First-principles data

r2SCAN with HSE06 band edges run on strontium yttrium oxide in Fd-3m, #227, point defect Mg_Y finished: full width at half maximum of the emission band at 300 K for electron capture at charge 0 = 0.68 eV
r2SCAN+U run on CrO5P in P-1, #2 finished: average Bader volume per Cr atom = 6.8 Å3, average Bader volume per P atom = 2.7 Å3, average Bader volume per O atom = 14.6 Å3
HSE06 run on Tl3VSe4 in I-43m, Br on Se's site (remark: further charges may be stable) finished: transition level ε(+1/0) measured from the VBM = 1.15 eV, transition level ε(+1/0) measured down from the CBM = 1.15 eV
r2SCAN run on LiPuRuRh in F-43m finished: Pu 6d projected DOS at the Fermi level (states/eV per Pu atom) = 0.21, Pu 5f projected DOS at the Fermi level (states/eV per Pu atom) = 2.20, Ru 4d projected DOS at the Fermi level (states/eV per Ru atom) = 0.49, Rh 4d projected DOS at the Fermi level (states/eV per Rh atom) = 0.39
r2SCAN run on Sc5MgAl3 in P63/mcm finished: maximum ρλ over the transport axes = 50.1 ×10⁻¹⁶ Ω m², spin polarization P of the electric current = 20 %
r2SCAN run on ScAg2In in Fm-3m finished: resistivity temperature coefficient α at 300 K = 0.35 % per K, ρ(77 K) = 4.1 micro-ohm cm, electrical resistivity ρ at 300 K of a 8 nm wire oriented along the most favourable of the three axes = 34 micro-ohm cm, current-weighted average electron MFP ⟨ℓ⟩ at 300 K = 8.2 nm, transport relaxation time τtr (Drude model, 300 K) = 11 fs, electronic thermal conductivity LσT at 300 K (Wiedemann–Franz) = 36 W m⁻¹ K⁻¹
r2SCAN run on GaMn3C in Cmcm, #63 finished: modulus of elasticity in shear = 93 GPa, modulus of elasticity in tension = 227 GPa
r2SCAN shifted to the HSE06 gap run on MgNa2TeS4 in Imma, #74 finished: computed optical absorption onset relative to Eg = 0.65 eV, direct-transition absorption onset at α = 10 × 10⁴ cm⁻¹ = 2.31 eV, 589 nm absorption coefficient due to k-conserving transitions = 5.2 per μm, ideal solar cell efficiency η (thickness L = 0.5 μm, direct absorption) = 15.2 %
r2SCAN run on diopside (CaMgSi2O6) in C2/c (remark: without LO-TO splitting) finished: highest phonon wavenumber at q = 0 (without LO–TO splitting) = 1069 cm⁻¹; vs experiment: highest zone-centre phonon = 1074 cm⁻¹ (powder, FTIR absorption peak)
r2SCAN+rVV10 run on SnCs2As2S6 in P-3m1, #164 finished: average partial charge on cesium by Bader partitioning = 0.82 e, average partial charge on tin by Bader partitioning = 1.67 e, average partial charge on arsenic by Bader partitioning = 0.82 e, average partial charge on sulfur by Bader partitioning = -0.83 e
r2SCAN+rVV10 run on Na4UTe5 in I4/m finished: Te 5p-band center vs. EF (occupied states) = -1.38 eV
HSE06 run on C18H16CdN14O2 in P-1, (2-10) surface, ending in H over H3N, from the bulk band edges finished: surface ionization energy = 6.69 eV
r2SCAN run on InFe4Ti5 in P4/mmm, #123 finished: theoretical density = 6.52 g/cc
PBEsol run on half-Heusler BiNiY in F-43m, #216 finished: bulk modulus B0 = 91 GPa
r2SCAN run on AlGaV in Cmmm, #65 finished: average Bader volume per V atom = 12.5 Å3, average Bader volume per Ga atom = 20.6 Å3, average Bader volume per Al atom = 12.9 Å3
r2SCAN+rVV10 shifted to the HSE06 gap run on Re2O4Cl5 in P-1 finished: refractive index at 589 nm in a direction 48° from the a axis = 2.05, 589 nm refractive index along an indicatrix axis inclined at 40° to b = 2.20, principal refractive index at 589 nm (axis inclined 50° to c) = 2.28